First-principles data

1. Na2SrHgF8 (P2/m): r²SCAN distance to the convex hull 51 meV/atom, cohesive energy of the solid 3.41 eV atom⁻¹, density 4.76 g cm⁻³, ΔE_f with SOC -2.467 eV atom⁻¹
2. C15H14N4O4 (P-1): r2SCAN+rVV10 distance to the convex hull 407 meV/atom, cohesive energy of the solid 4.88 eV atom⁻¹, density 1.53 g cm⁻³
3. RbBiF6 (R-3): r²SCAN distance to the convex hull 0.0 meV/atom, cohesive energy of the solid 3.44 eV atom⁻¹, density 5.07 g cm⁻³, ΔE_f with SOC -2.334 eV atom⁻¹
4. BaGd2O4 (Fd-3m): r²SCAN distance to the convex hull 28 meV/atom, cohesive energy of the solid 6.51 eV atom⁻¹, density 6.67 g cm⁻³
5. Rb3LaV2O8 (P2_1/m): r²SCAN distance to the convex hull 0.0 meV/atom, cohesive energy of the solid 5.53 eV atom⁻¹, density 4.31 g cm⁻³
6. Rb2KHg2F7 (I4/mmm): r²SCAN distance to the convex hull 28 meV/atom, cohesive energy of the solid 3.06 eV atom⁻¹, density 5.29 g cm⁻³, ΔE_f with SOC -2.266 eV atom⁻¹
7. Y4IrTe3 (Cmmm): r2SCAN+rVV10 distance to the convex hull 56 meV/atom, cohesive energy of the solid 5.46 eV atom⁻¹, density 6.84 g cm⁻³, ΔE_f with SOC -1.398 eV atom⁻¹
8. RaBiO(BO3) (Pnma): r²SCAN distance to the convex hull 0.0 meV/atom, cohesive energy of the solid 5.40 eV atom⁻¹, density 7.35 g cm⁻³, ΔE_f with SOC -2.303 eV atom⁻¹
9. AgScCr2O8·2H2O (P-1): r²SCAN distance to the convex hull 0.0 meV/atom, cohesive energy of the solid 4.58 eV atom⁻¹, density 3.49 g cm⁻³
10. LiSr3Be3(BO3)3F4 (R3m): r²SCAN distance to the convex hull 50 meV/atom, cohesive energy of the solid 6.05 eV atom⁻¹, density 3.48 g cm⁻³
11. Nd2Co(SO4)2(TeO3)2 (P-1): r2SCAN+U (remark: 4f levels left out) distance to the convex hull 0.0 meV/atom, density 4.85 g cm⁻³, μ_net without 4f moments 3 μB per formula unit, ΔE_f with SOC -2.115 eV atom⁻¹
12. stillwellite-type NdSiBO5 (P3_1): r²SCAN (remark: 4f levels left out) distance to the convex hull 0.0 meV/atom, density 4.90 g cm⁻³
13. AgTh2(PO4)3 (Cc): r²SCAN distance to the convex hull 0.0 meV/atom, cohesive energy of the solid 6.20 eV atom⁻¹, density 5.95 g cm⁻³, ΔE_f with SOC -2.918 eV atom⁻¹
14. Eu2AmMoO6 (P-1): r2SCAN+U (remark: Two compounds that might be among its lowest competing phases, Am5Mo3O16 (structure by analogy, space group Pn-3n, with 96 atoms in its primitive cell) and Eu4Mo4O11 (from the Materials Project, space group Pbam, with 76 atoms in its primitive cell), went uncalculated, so the energy above the hull may be too low) distance to the convex hull 76 meV/atom
15. α-N (Pa-3): r2SCAN+rVV10 distance to the convex hull 0.0 meV/atom, cohesive energy of the solid 4.84 eV atom⁻¹, density 1.13 g cm⁻³; vs expt.: cohesive energy 4.91 eV per atom (solid, atomization enthalpy at 0 K), density 1.03 g/cm³ (cubic, 20 K)
16. CaAgBiCl6 (P-31c): r2SCAN+rVV10 distance to the convex hull 22 meV/atom, cohesive energy of the solid 3.37 eV atom⁻¹, density 3.90 g cm⁻³, ΔE_f with SOC -1.561 eV atom⁻¹